Simulation summary

Compound	Space group	Case	experiment	Theory	V/N [A^3/atom]
trigonal INaO₆Ti	P3̄1c	-	-	r2SCAN	12.9
tetragonal H₂PdRb₂	I4/mmm	-	-	LDA	21.2
hexagonal Ba₃O₁₈Pb₃Sr₂Ta₄	P6̄	-	-	PBEsol	16.0
scheelite-type Mo₂NaNdO₈	-	-	-	r2SCAN	13.4
rhombohedral AlGaN₂	R3̄m	uniaxial [112̄0] strain of +0.8%	-	PBEsol	8.9
monoclinic Cs₂Hf₇O₁₅	C2/m	-	-	r2SCAN	16.3
tetragonal Cu₃GaSe₄	I4̄2m	-	-	r2SCAN	21.0
monoclinic C₄H₆N₆O₃	C2/c	pressurized to 4 GPa	C4H6N6O3 (C2/c) at ambient pressure: volume 9.76 Å³/atom (100 K, diffraction)	r²SCAN+D3(BJ)	8.0
Y2PtAl3	R-3m	-	-	BEEF-vdW	19.5
L10 FeNi	-	-	volume 11.49 Å³/atom (diffraction)	EAM (force field)	10.3
orthorhombic BaO₅Y₂Zn	Pnma	-	volume 13.81 Å³/atom (diffraction)	r2SCAN	13.8
La4Al5Br2	Cmmm	-	volume 27.27 Å³/atom (diffraction)	r2SCAN	28.0
monoclinic Br₂C₆F₄	P2₁/c	-	-	rVV10	15.7
monoclinic HfO₅Sr₃	P2/c	-	-	r2SCAN	15.9
orthorhombic Au₅Cr	Cmmm	-	-	PET-OMat-S (machine-learned potential)	17.5
Rh4Al	I4/m	-	-	r2SCAN	13.7